Compound & Symmetry & Theory & Remark & Result & expt. \\
\hline
Li4MgZn3As4 & #215 & DFT (PBEsol) & - & α_V/3 (300 K) 16.26 ppm/K; average Grüneisen parameter at 300 K 1.308; isobaric heat capacity at 300 K 275.8 J/(mol K); entropy at 298.15 K 349.8 J/(mol K); birefringence (n_e − n_o) 0.000 & - \\
lithium hydride (LiH) & #225 & DFT (PBEsol) & doubtful & α_V/3 (300 K) 27.63 ppm/K; average Grüneisen parameter at 300 K 1.086; isobaric heat capacity at 300 K 27.58 J/(mol K); entropy at 298.15 K 18.264 J/(mol K) & linear thermal expansion coefficient = 36.1 10⁻⁶/K (NaCl type, 293 K, true coefficient, dilatometry), heat capacity = 27.95 J/(mol K) (298.15 K), standard entropy = 20 J/(mol K) (298.15 K, evaluated compilation) \\